HfNi₄P₂ (hafnium nickel phosphide) in P4₂/mnm, #136 by DFT (r2SCAN) (remark: without LO-TO splitting) -> maximum zone-center phonon frequency (no LO-TO splitting) 396 cm⁻¹
intermetallic Ni₃Ga₂Al(110) slab in P4/mmm, #123, 4.0-Å-thick slab by DFT (r2SCAN) -> work function Φ 4.87 eV
Cs₂AgSnCl₆ (cesium silver tin chloride) in I4/mmm, #139 by r²SCAN+rVV10 -> reflectance (λ = 450 nm) 13 %, reflectance (λ = 550 nm) 17 %, reflectance (λ = 633 nm) 14 %, reflectance (λ = 650 nm) 13 %
ZnSe (zinc selenide) in P6₃mc, #186, -0.8% uniaxial strain parallel to [112̄0] by DFT (PBEsol) -> volume per atom 22.3 Å^3/atom [observed: unstrained ZnSe (F-43m): volume = 22.55 Å³/atom (diffraction)]
La₃NTeSe(110) slab in P2₁/m, #11, 7.6-Å-thick slab by hybrid DFT (HSE06) -> computed energy gap 0.00 eV
Y₃Ge₅(010) (Fdd2)/Ge₂As₂Te₅(0001) (P3̄m1) by r²SCAN+rVV10 (remark: this method failed a lab check: work of separation) -> W_sep 0.758 J/m2
Ag₂SiO₃ in P2₁2₁2₁, #19, at a temperature of 300 K by DFT (r2SCAN) -> lattice contribution to the thermal conductivity 1.5 W/m-K, κ_lat without phonon-isotope scattering 1.5 W/m-K, lattice thermal conductivity at a crystallite size of 100 nm 1.3 W/m-K, lattice thermal diffusivity (D_lat) 0.64 mm²/s, C_V/V 2.32 MJ/(m³ K), specific-heat-weighted anharmonic phonon linewidth in percent of frequency 4.4
body-centered cubic K by revTPSS (remark: from a calculation that gave no moduli) -> C44 2.6 GPa, C66 2.6 GPa [observed: C44 = 1.88 GPa (bcc, single crystal, 295 K, adiabatic)]
Y₂GeTe₄ in C2, #5 by r²SCAN+rVV10 -> formation energy -1.18 eV atom⁻¹
Hg₂SnSiP₄ in I4̄, #82, C interstitial (Cᵢ) by DFT (r2SCAN) -> volume occupied by a single inserted C atom 25.6 Å^3, change in total cell magnetisation on addition of one carbon atom 0.00 Bohr magnetons
Sn(101) (I4₁/amd)/BaAg₅(101̄0) (P6/mmm) by r²SCAN+rVV10 -> W_sep 1.35 J/m2, shortest interatomic distance across the interface 2.84 Å, ΔΦ (Sn relative to BaAg₅) 1.25 eV
LaPd2Ga in P63/mmc, (10-10) surface, 11.4 Å film by r²SCAN+SOC (remark: doubtful: it includes the strain energy of another functional's geometry) -> surface energy σ 1.43 J/m2
C₂₄H₂₀O₁₀S₂ in P1̄, #2 by r²SCAN+rVV10 -> C 2p electron count per atom (filled states) 2.7, occupied C 2p band center relative to the valence band maximum -4.95 eV, H 1s electron count per atom (filled states) 0.6, occupied H 1s band center relative to the valence band maximum -5.84 eV, O 2p electron count per atom (filled states) 4.7, occupied O 2p band center relative to the valence band maximum -3.69 eV
intermetallic LaYIr₂Ga₄ in Amm2, #38 by DFT (r2SCAN) (remark: elastically unstable) -> C44 -3.9 GPa, C55 39.3 GPa, C66 73.3 GPa
Tl₃ZrSb₃S₈ in R3̄m, #166 by r²SCAN+rVV10 -> Pugh ratio (K/G) 1.68, longitudinal sound velocity 3.78 km/s, v_t 2.18 km/s, average elastic wave velocity v_m 2.42 km/s, Debye characteristic temperature 242 K, minimum lattice contribution to the thermal conductivity 0.51 W/m-K
NbFe in R-3m by DFT (r2SCAN) -> mean net atomic charge of Nb from Bader analysis 0.52 e, mean net atomic charge of Fe from Bader analysis -0.52 e